Simulation summary

| crystal | symmetry | case | functional | remark | result | measured |
|---|---|---|---|---|---|---|
| tetragonal CdTe | I4/m, tetragonal | - | r2SCAN+rVV10 | - | average volume per atom 40.8 Å³/atom | CdTe (F-43m): volume 34.01 Å³/atom (diffraction) |
| tetragonal ordered Mg0.4Zn0.6Se0.2S0.8 | I-4m2, tetragonal | Mg-on-Zn antisite defect, site 4e, (x, y, z) = (0, 0, 0.41), μ limit with the lowest defect E_form | r2SCAN with HSE06 band edges | - | ΔHf (EF = E_VBM + Eg/2) 0.02 eV | - |
| cubic ordered Mg2Sn0.5Si0.5O4 | F-43m, cubic | - | SOGGA11 | - | low-frequency dielectric constant 11.5 | - |
| orthorhombic Ni6ZnAl5 | Cmmm, orthorhombic | - | DFT (r2SCAN) | - | incompressibility 175 GPa | - |
| Zn6GaAl | P4/mmm | - | DFT (r2SCAN) | - | heat of formation 0.05 eV atom⁻¹ | - |
| orthorhombic La2Ta3O8S2 | Pnnm, orthorhombic | - | DFT (r2SCAN) | - | incompressibility 149 GPa | - |
| hexagonal Ti6Cr6Ge5Sb | P-62m, hexagonal | - | DFT (r2SCAN) | - | incompressibility 116 GPa | - |
| monoclinic LiCeP4O12 | C2/c, monoclinic | - | r2SCAN+U and HSE06 | - | low-frequency dielectric constant 6.3 | - |
| ZnAl3 | C2/m | - | PET-MAD-S 1.6 (machine-learned potential) | without LO-TO splitting | highest phonon wavenumber at q = 0 (without LO–TO splitting) 333 cm^-1 | - |
| orthorhombic Ag5Au6Sb | Immm, orthorhombic | Mössbauer signal from 121Sb nuclei | DFT (r2SCAN) | - | isomer shift at Sb nuclei (InSb standard) -2.57 mm/s; nuclear quadrupole coupling constant of antimony -3.21 mm/s; electric field gradient Vzz at Sb 7.33 ×10²¹ V/m²; Sb quadrupolar asymmetry parameter ηQ 0.39 | - |
| Ta (110)/CaZrO3 (001) (orthorhombic perovskite structure) | - | - | r2SCAN+rVV10 | - | film–substrate separation 1.99 Å | - |
| chalcopyrite CdGeP2 | I-42d | (001) surface | DFT (r2SCAN) | - | surface formation energy 0.83 J/m^2 | - |